DFT results

compound & space group & system & functional & atomic volume [Å³/atom] & experiment \\
\hline
tetragonal SrMnSn & #129 & external pressure of 0.5 GPa & DFT (PBEsol) & 26.0 & SrMnSn (P4/nmm) at ambient pressure: volume = 28.01 Å³/atom (diffraction) \\
Mg14NbBi & P-6m2 & - & r2SCAN meta-GGA & 22.3 & - \\
rhombohedral In$_5$N$_4$P & #160 & external pressure of 5 GPa & r2SCAN meta-GGA & 16.7 & - \\
L11 PtCu & R-3m & - & optPBE-vdW & 14.2 & - \\
MgPd2Ag & F-43m & - & HSE06 hybrid DFT & 16.2 & - \\
monoclinic CaLaO$_4$ & #8 & - & MACE-MPA-0 (machine-learned potential) & 15.6 & - \\
cubic In$_4$Sb$_3$Bi & #215 & ε$_{biax}$ = +1.5% in the (001) plane & MACE-MPA-0 (machine-learned potential) & 37.2 & - \\
monoclinic Ba$_7$PdAg$_4$ & #8 & - & r2SCAN meta-GGA & 42.2 & - \\
tetragonal Mg$_2$ZnO$_3$ & #131 & - & r2SCAN meta-GGA & 14.4 & - \\
V2Se3 & R-3 & - & PET-OMat-S (machine-learned potential) & 19.1 & - \\
In4PAsBiSb & Pm & - & PET-MAD-S 1.6 (machine-learned potential) & 31.6 & - \\
monoclinic CdPbHg$_4$Se$_2$Te$_4$ & #5 & - & DFT (PBEsol) & 29.4 & - \\